- Sr2GaTaO6 [I4/m], electrons: r2SCAN+SOC maximum PF/τ at 300 K 11 ×10¹⁰ W/(m K² s), maximum PF/τ at 600 K 30 ×10¹⁰ W/(m K² s), maximum PF/τ at 900 K 41 ×10¹⁰ W/(m K² s)
- KHfS₂F [P2₁/m, no. 11], substitutional Al impurity at the Hf site (Al_Hf): r2SCAN with HSE06 band edges (remark: further charges may be stable) E_ZPL (electron capture, initial charge 0) 1.78 eV, reorganization energy for electron capture by the q = 0 defect 0.90 eV, ⟨ħω⟩ (e⁻ capture, initial q = 0) 29 meV, lower-bound Huang-Rhys factor for capture of an electron by the defect with charge 0 31.5, classical barrier for electron capture by multiphonon emission at a center of charge 0 0.21 eV, luminescence peak if a centre of charge 0 captures an electron radiatively 0.88 eV
- CuGe₂P₃ [Cc, no. 9], electrons as charge carriers: r2SCAN+SOC (remark: The undoped crystal's own electrons and holes change the coefficient by 10 μV/K or more up to 10¹⁸ per cm³ at 300 K, up to 10¹⁹ at 600 K and up to 10²⁰ at 900 K, and the second set's often at heavier doping and lower temperature too. Those values hang on the gap, and on giving electrons and holes the same relaxation time. r2SCAN usually makes a gap too narrow. HSE06 gives these bands a gap of 0.64 eV) max. power factor/τ (Seebeck magnitude ≥ 100 μV/K, T = 300 K) 3.7 ×10¹⁰ W/(m K² s), max. power factor/τ (Seebeck magnitude ≥ 100 μV/K, T = 600 K) 27 ×10¹⁰ W/(m K² s)
- Li₂CePmSe₄ [P2/m, no. 10]: r2SCAN meta-GGA first-neighbor distance r(Li–Se) 2.88 Å, first-neighbor distance r(Pm–Se) 2.94 Å, first-neighbor distance r(Ce–Se) 2.96 Å
- KTlIrF₆ [P3̄1c, no. 163]: r2SCAN meta-GGA hull distance 44 meV per atom, cohesive energy per atom 3.82 eV per atom, density 5.53 g/cm^3, E_form (SOC) -2.122 eV per atom
- Zn₃Sb₂ [P3̄m1, no. 164]: DFT-LDA calculated VBM–CBM gap 0.00 eV
- AgCuSO₄ [I4̄, no. 82]: r2SCAN meta-GGA hull distance 104 meV per atom, cohesive energy per atom 3.95 eV per atom, density 4.76 g/cm^3
- Mg2Zn4Se5Te [P3m1]: r2SCAN meta-GGA lowest zone-centre optic mode frequency (negative when imaginary) 25.41 cm-1
- Ca₂Rh₃CuSb₄ [P4̄m2, no. 115]: r2SCAN meta-GGA 450 nm reflectance 31 %, 550 nm reflectance 45 %, 633 nm reflectance 53 %, 650 nm reflectance 55 %
- K₂TlCaCl₆ [P2₁/c, no. 14]: r2SCAN+rVV10 Bader partial charge averaged over K sites 0.87 e, Bader partial charge averaged over Tl sites 1.06 e, Bader partial charge averaged over Ca sites 1.59 e, Bader partial charge averaged over Cl sites -0.73 e
- Fm3̄m ScS (100) on top of Cc Cu₂SiS₃ (010): r2SCAN+rVV10 (remark: this method failed a lab check: work of separation) work of interfacial separation 1.10 J/m^2
- Sb₃Te₂S₈ [C2/m, no. 12]: r2SCAN+rVV10 absorption cross section per particle volume (C_abs/V) for a small sphere immersed in water, 400 to 700 nm 11 μm²/μm³, absorption cross section per particle volume (C_abs/V) for a small sphere immersed in water, 700 to 1350 nm 3.4 μm²/μm³
- SmAlO3 [Pnma]: HSE06+D3 a 5.236 Å, lattice constant b 7.391 Å, unit cell dimension c 5.235 Å; vs measured: a = 5.29, b = 7.474, c = 5.291 Å (diffraction, on the paper's own axes)
- Ca₆Ni₂In [Immm, no. 71]: r2SCAN meta-GGA intraband plasma frequency 2.36 eV, r.m.s. Fermi speed 3.17 ×10⁵ m/s, electrical resistivity times electron MFP 31.1 ×10⁻¹⁶ Ω m², lowest plasma frequency ωp 1.74 eV, largest principal value of ωp 2.88 eV, ρλ along the most favorable axis 23.1 ×10⁻¹⁶ Ω m²
- SrPtGe₃ [I4mm, no. 107]: r2SCAN meta-GGA mean on-site force constant Φii of Sr 65 N/m, mean on-site force constant Φii of Pt 156 N/m, mean on-site force constant Φii of Ge 109 N/m
- LiHfIrSi [F4̄3m, no. 216]: r2SCAN shifted to the HSE06 gap coefficient of direct absorption for 589 nm light 0.00 per μm, maximum theoretical PV efficiency for a 0.5-micrometer-thick absorber (direct absorption only) 3.2 %
- BaCrO₄ [Pnma, no. 62], no spin: r2SCAN+U rigidity modulus 13 GPa, elastic modulus 36.2 GPa
- RbV₃O₈ (010) [P2₁/m, no. 11], VO termination above O, from the bulk band edges: r2SCAN meta-GGA surface ionization energy 7.92 eV
- ordered K₀.₅Li₁.₅O [P2₁/c, no. 14]: r2SCAN meta-GGA ΔE(VB1–VB2) 0.01 eV
- PtSi/AlAs (110): r2SCAN with HSE06 band edges (remark: this method failed a lab check: a barrier's change between two contacts on one III–V crystal; this method failed a lab check: a barrier's change between two nitrides or other such compounds on Si or Ge) n-type barrier height 1.04 eV, p-type barrier height 0.96 eV
- RbNaLiAs [R3m, no. 160]: r2SCAN+SOC SOC-induced valence-band spin splitting 0.00 meV, CB spin splitting 0.00 meV
- CsNO₃ [Pnma, no. 62]: r2SCAN+rVV10 E_f -1.12 eV per atom; vs measured: CsNO3 (P31): formation enthalpy = -506 kJ/mol (298 K)
- NbWPt₁₄ [P4/mmm, no. 123]: r2SCAN meta-GGA Fermi-level DOS projected onto Nb 4d orbitals (per eV per Nb atom) 0.36, Fermi-level DOS projected onto W 5d orbitals (per eV per W atom) 0.79, Fermi-level DOS projected onto Pt 5d orbitals (per eV per Pt atom) 0.74
- GaTiO₃ [P3̄, no. 147]: HSE06 hybrid DFT calculated minimum direct band gap 3.55 eV
- CdSb [Pbca]: PBE0 polycrystalline shear modulus G 23.1 GPa, E (polycrystalline average) 59.5 GPa, ν (polycrystalline) 0.285, C11 71.5 GPa, C12 33.7 GPa, C13 27.1 GPa
- cubic HfV₂O₇ [Pa3̄, no. 205], substitutional N impurity at the O site (N_O), site 4b at 0.5 0.5 0.5: r2SCAN with HSE06 band edges number of unpaired electrons (q = +1) 2, number of unpaired electrons (q = 0) 1, number of unpaired electrons (q = -1) 0.00
- La₃YO₆ [R3̄, no. 148]: r2SCAN meta-GGA ratio of bulk to shear moduli (K/G) 2.73, longitudinal wave speed cL 5.71 km s⁻¹, shear wave velocity 2.83 km s⁻¹, average acoustic velocity 3.18 km s⁻¹, TD 365 K, κL,min 0.94 W/(m·K)
- BaCa₂RhIn [P4/mmm, no. 123]: r2SCAN meta-GGA incompressibility 38 GPa
- ZrSiO₄ [I4₁/amd, no. 141], Hfᵢ migration, zircon-type, doubly positive: HSE06 hybrid DFT (remark: In r2SCAN a form with the displaced host atom further from the guest, or the host further rearranged, lies up to 0.1 eV below the lowest compact form) barrier to migration in the [0 0 1] direction 0.59 eV
- ordered Ba₀.₅Sr₀.₅AgSeF [P4mm, no. 99], p-type carriers: r2SCAN+SOC max. power factor/τ (Seebeck magnitude ≥ 100 μV/K, T = 300 K) 6.0 ×10¹⁰ W/(m K² s)
- BeZn₂Si₃As₆ [I4̄2d, no. 122]: r2SCAN meta-GGA calculated VBM–CBM gap 1.37 eV
- Au₇Zn₂Al₂ [Imm2, no. 44]: r2SCAN meta-GGA Fermi-level DOS projected onto Au 5d orbitals (per eV per Au atom) 0.066, Fermi-level DOS projected onto Zn 3d orbitals (per eV per Zn atom) 0.006, Fermi-level DOS projected onto Al 3p orbitals (per eV per Al atom) 0.33